Computed values

With r2SCAN, we obtain for AuPd (space group Pmmn) a lowest optical-branch frequency at the BZ center (negative for an imaginary mode) of 69.49 cm^-1, an orientation-averaged linear thermal expansion coefficient α_L(300 K) of 13.11 ppm/K, an average Grüneisen parameter at 300 K of 2.639, a Cp (300 K) of 50.92 J/(mol K) and a S_298.15 of 83.90 J/(mol K).

Calculations on MgCN₂ (magnesium cyanamide) (space group R3̄m) with r2SCAN yield a heat capacity at constant volume (50 K) of 4.0 J/(mol K), a heat capacity at constant volume (100 K) of 21.2 J/(mol K), a heat capacity at constant volume (200 K) of 49.6 J/(mol K), a heat capacity at constant volume (298 K) of 63.6 J/(mol K), a heat capacity at constant volume (600 K) of 82.0 J/(mol K) and a heat capacity at constant volume (1000 K) of 90.8 J/(mol K).

Calculations on the LaCoC (0 1 0) surface (space group P2₁/c) (9.4 Å film) with PBEsol+DMFT yield a Sommerfeld parameter γ of 3.000 mJ/(mol K²).

With r²SCAN+rVV10, we obtain for LiBaP (space group P63/mmc) a heat capacity at constant volume (50 K) of 21.9 J/(mol K), a heat capacity at constant volume (100 K) of 42.0 J/(mol K), a heat capacity at constant volume (200 K) of 61.5 J/(mol K), a heat capacity at constant volume (298 K) of 68.1 J/(mol K), a heat capacity at constant volume (600 K) of 72.9 J/(mol K) and a heat capacity at constant volume (1000 K) of 74.1 J/(mol K).

With r2SCAN, we obtain for NdS₂ (neodymium disulfide) (space group P2₁/c) a phonon contribution to the entropy (T = 50 K) of 8.7 J/(mol K), a phonon contribution to the entropy (T = 100 K) of 29.4 J/(mol K), a phonon contribution to the entropy (T = 200 K) of 66.3 J/(mol K), a phonon contribution to the entropy (T = 298 K) of 92.7 J/(mol K), a phonon contribution to the entropy (T = 600 K) of 142.8 J/(mol K) and a phonon contribution to the entropy (T = 1000 K) of 180.3 J/(mol K).

As measured, U2Rh2In (P4/mbm) has a Sommerfeld coefficient of 280 mJ/(mol K²). With r2SCAN, we obtain for U2Rh2In (space group P4/mbm) a distance to the convex hull of 23 meV atom⁻¹, a cohesive energy per atom of 5.41 eV/atom, a DOS at E_F of 0.92 per eV per atom, a bare Sommerfeld coefficient of 10.85 mJ/(mol K²), a density of 12.56 g/cm³ and an energy of formation including the spin-orbit interaction of -0.605 eV/atom.

Calculations on ZnC₂S₂O₆F₆ (zinc triflate) (space group R3̄) with r²SCAN+rVV10 yield a phonon contribution to the entropy (T = 50 K) of 46 J/(mol K), a phonon contribution to the entropy (T = 100 K) of 117 J/(mol K), a phonon contribution to the entropy (T = 200 K) of 236 J/(mol K), a phonon contribution to the entropy (T = 298 K) of 333 J/(mol K), a phonon contribution to the entropy (T = 600 K) of 554 J/(mol K) and a phonon contribution to the entropy (T = 1000 K) of 746 J/(mol K).

Calculations on VMn₄Co₁₀Ge₅ (space group R3̄m) with r2SCAN yield a distance to the convex hull of 0.0 meV atom⁻¹, a cohesive energy per atom of 4.49 eV/atom, a DOS at E_F of 0.26 per eV per atom, a bare Sommerfeld coefficient of 12.2 mJ/(mol K²) and a density of 8.78 g/cm³.

With r²SCAN+rVV10, we obtain for Ta₂Te₃ (space group P2₁/m) a distance to the convex hull of 60 meV atom⁻¹, a cohesive energy per atom of 5.20 eV/atom, a DOS at E_F of 0.31 per eV per atom, a bare Sommerfeld coefficient of 3.60 mJ/(mol K²), a density of 9.42 g/cm³ and an energy of formation including the spin-orbit interaction of -0.355 eV/atom.

With r2SCAN, we obtain for Tl3Pu2VS6 (space group C2/m) a distance to the convex hull of 43 meV atom⁻¹, a cohesive energy per atom of 4.24 eV/atom, a DOS at E_F of 0.12 per eV per atom, a bare Sommerfeld coefficient of 3.5 mJ/(mol K²), a density of 7.40 g/cm³ and an energy of formation including the spin-orbit interaction of -1.264 eV/atom.

Calculations on Sc₄Te₅S (space group C2/m) with r²SCAN+rVV10 yield a distance to the convex hull of 108 meV atom⁻¹, a cohesive energy per atom of 4.71 eV/atom, a DOS at E_F of 0.19 per eV per atom, a bare Sommerfeld coefficient of 4.5 mJ/(mol K²), a density of 5.11 g/cm³ and an energy of formation including the spin-orbit interaction of -1.458 eV/atom.

Calculations on CuCoCrO₄ (space group P4₁22) with r²SCAN+U yield a heat capacity at constant volume (50 K) of 13.3 J/(mol K), a heat capacity at constant volume (100 K) of 39.2 J/(mol K), a heat capacity at constant volume (200 K) of 91.7 J/(mol K), a heat capacity at constant volume (298 K) of 125.3 J/(mol K), a heat capacity at constant volume (600 K) of 159.6 J/(mol K) and a heat capacity at constant volume (1000 K) of 168.7 J/(mol K).

Calculations on TaNb₂Se₅ (space group P2₁/m) with PET-OMat, harmonic, at constant volume, on a structure that the potential relaxed and DFT didn't yield a harmonic heat capacity at 298 K by a learned potential of 187.2 J/(mol K).

With r2SCAN, we obtain for Zr₂NbC₂ (space group C2/m) a distance to the convex hull of 81 meV atom⁻¹, a cohesive energy per atom of 7.36 eV/atom, a DOS at E_F of 0.47 per eV per atom, a bare Sommerfeld coefficient of 5.55 mJ/(mol K²) and a density of 6.69 g/cm³.

Calculations on MgNiZn₂ (space group I4/mmm) with r2SCAN yield a distance to the convex hull of 89 meV atom⁻¹, a cohesive energy per atom of 2.49 eV/atom, a DOS at E_F of 0.25 per eV per atom, a bare Sommerfeld coefficient of 2.32 mJ/(mol K²) and a density of 6.53 g/cm³.

With r2SCAN, we obtain for CaHf₂Zn₉ (space group R3̄m) a distance to the convex hull of 7 meV atom⁻¹, a cohesive energy per atom of 2.61 eV/atom, a DOS at E_F of 0.43 per eV per atom, a bare Sommerfeld coefficient of 12.2 mJ/(mol K²), a density of 8.30 g/cm³ and an energy of formation including the spin-orbit interaction of -0.268 eV/atom.

Calculations on Ti₃Au (space group Cmcm) with PBEsol+DMFT yield a Sommerfeld parameter γ of 10.348 mJ/(mol K²).

With r2SCAN, we obtain for ScNb2Zn6 (space group P6/mmm) a distance to the convex hull of 108 meV atom⁻¹, a cohesive energy per atom of 3.04 eV/atom, a DOS at E_F of 0.53 per eV per atom, a bare Sommerfeld coefficient of 11.25 mJ/(mol K²) and a density of 7.32 g/cm³.

With r2SCAN, we obtain for WNi₂Rh (space group Pmmn) a distance to the convex hull of 41 meV atom⁻¹, a cohesive energy per atom of 5.79 eV/atom, a DOS at E_F of 0.90 per eV per atom, a bare Sommerfeld coefficient of 8.48 mJ/(mol K²), a density of 13.45 g/cm³ and an energy of formation including the spin-orbit interaction of -0.103 eV/atom.

Calculations on Nb₃In (space group P4/mmm) with PBEsol+DMFT yield a Sommerfeld parameter γ of 6.440 mJ/(mol K²).

With r2SCAN, we obtain for BaPr2ZnS5 (space group I4/mcm) a heat capacity at constant volume (50 K) of 74.7 J/(mol K), a heat capacity at constant volume (100 K) of 144.9 J/(mol K), a heat capacity at constant volume (200 K) of 195.3 J/(mol K), a heat capacity at constant volume (298 K) of 209.7 J/(mol K), a heat capacity at constant volume (600 K) of 220.5 J/(mol K) and a heat capacity at constant volume (1000 K) of 223.2 J/(mol K).

With PET-OMAD-S (machine-learned potential), we obtain for BeTi (space group Pm-3m) an orientation-averaged linear thermal expansion coefficient α_L(300 K) of 6.907 ppm/K, an average Grüneisen parameter at 300 K of 1.005, a Cp (300 K) of 39.18 J/(mol K) and a S_298.15 of 36.58 J/(mol K).

With PBEsol+DMFT, we obtain for NiNb₂Se₆ (space group C2/m) a Sommerfeld parameter γ of 6.039 mJ/(mol K²).

Calculations on PbFCl-type lanthanum fluoride selenide (LaSeF) with PBEsol yield a lowest optical-branch frequency at the BZ center (negative for an imaginary mode) of 80.92 cm^-1, an orientation-averaged linear thermal expansion coefficient α_L(300 K) of 13.93 ppm/K, an α_⊥c(300 K) of 14.47 ppm/K, a c-axis coefficient of thermal expansion (CTE) at 300 K of 12.83 ppm/K, an average Grüneisen parameter at 300 K of 1.931 and a Cp (300 K) of 72.30 J/(mol K).